[PBEsol] tilasite (CaMgAsO4F): cell volume per atom = 12.1 Å^3/atom; vs lab value: volume = 12.11 Å³/atom (diffraction)
[the study of a defect (r2SCAN, along one configuration coordinate)] orthorhombic perovskite PbZrO3 (space group Pbam), Hf substitutional on Zr: full width at half height of the defect luminescence band at 300 K = 0.54 eV, Huang–Rhys parameter S of the defect center = 18.6
[r2SCAN+rVV10] Hg2SnSiAs4 (space group I-4), neutral As vacancy, As-rich: defect formation energy = 1.60 eV
[r2SCAN] Sc3MgAl intermetallic (space group Cmcm) (remark: metallic, and in good metals electrons carry most of the heat): Pugh's ratio B/G = 1.57, longitudinal wave speed cL = 6.48 km s⁻¹, shear sound velocity = 3.80 km s⁻¹, average speed of sound = 4.21 km s⁻¹, θD = 449 K, glass limit of κ_lat = 1.0 W/mK
[PBEsol] manganese arsenide (MnAs2) (space group Pnnm): ρ_calc = 7.40 g/cc, formation energy with respect to competing phases = -24 meV atom⁻¹, DOS at EF = 0.38 per eV per atom
[r2SCAN] strontium copper oxide (Sr2CuO4) (space group I4/mmm): Drude plasma energy ħΩ_p = 3.35 eV, root-mean-square Fermi velocity = 5.94 ×10⁵ m/s, product of resistivity and mean free path = 27.0 ×10⁻¹⁶ Ω m², minimum unscreened plasma frequency = 0.62 eV, ħω_p (max) = 4.08 eV, ρλ product along the best axis = 18.4 ×10⁻¹⁶ Ω m²
[r2SCAN+rVV10] Ba2USbSe6 (space group P21/c): cell volume per atom = 30.5 Å^3/atom
[r2SCAN with the RPA's correction] cubic SrTiO3 (space group Pm-3m), neutral O vacancy: O vacancy formation energy with RPA correction = 5.04 eV